First-principles data

[DFT-r2SCAN] Li2Ni3As (R-3m): mean density of states in a window of roughly ±0.2 eV centred on EF = 0.485 states/eV per atom
[DFT-PBEsol] AgBPbO4 (I-4, tetragonal), lattice parameters set to AgBGeO4 values: mean density of states in a window of roughly ±0.2 eV centred on EF = 0.254 states/eV per atom
[DFT-r2SCAN] Cu2InGa4 (C2/m, monoclinic): mean density of states in a window of roughly ±0.2 eV centred on EF = 0.307 states/eV per atom
[DFT-HSE06] La3Bi2Te (001) surface (Immm, orthorhombic), d_slab = 13.8 Å: mean density of states in a window of roughly ±0.2 eV centred on EF = 0.440 states/eV per atom
[HSE12s] UPdAs2 (P4/nmm, tetragonal): mean density of states in a window of roughly ±0.2 eV centred on EF = 0.388 states/eV per atom, spin polarization near the Fermi level = 30.62 %, max. atomic spin moment ms = 1.880 μ_B; vs experimental value: ordered moment 1.69 μB (for U, at 8.7 K, by neutron diffraction)
[DFT-HSE06] CuPtAl2 (Cmmm): mean density of states in a window of roughly ±0.2 eV centred on EF = 0.194 states/eV per atom, arithmetic mean of the Voigt and Reuss shear moduli = 53.97 GPa, aggregate Young's modulus Y (VRH) = 145.8 GPa, Poisson's ratio (Hill) = 0.351, longitudinal wave speed cL in a polycrystal = 5.006 km s⁻¹, transverse wave speed cT in a polycrystalline solid = 2.397 km s⁻¹
[DFT-r2SCAN] TaNi6Cd (P4/mmm, tetragonal), biaxially strained by -2% in the (001) plane: mean density of states in a window of roughly ±0.2 eV centred on EF = 0.775 states/eV per atom, energy difference ΔE with respect to the unstrained lattice = 8.164 meV per atom, half-trace of the in-plane stress tensor (compression negative) = -5.281 GPa
[DFT-r2SCAN] Hf2TaAu (P4/mmm), (110) surface, 4.7 Å film: mean density of states in a window of roughly ±0.2 eV centred on EF = 1.193 states/eV per atom
[DFT-HSE06] SrTiSb2 (R-3m): mean density of states in a window of roughly ±0.2 eV centred on EF = 0.185 states/eV per atom, mean Fermi speed = 5.684 10⁵ m/s
[N12] AsTe3 (Pmmm, orthorhombic), lattice parameters set to SbTe3 values (remark: doubtful): mean density of states in a window of roughly ±0.2 eV centred on EF = 0.587 states/eV per atom, mean Fermi speed = 11.68 10⁵ m/s
[DFT-HSE06] Ag3PdNi (P2/m, monoclinic), at a pressure of 8 GPa: mean density of states in a window of roughly ±0.2 eV centred on EF = 0.240 states/eV per atom
[optB86b-vdW] SrPdAl3 (I4mm), (100) surface, 8.7 Å film (remark: doubtful): mean density of states in a window of roughly ±0.2 eV centred on EF = 0.495 states/eV per atom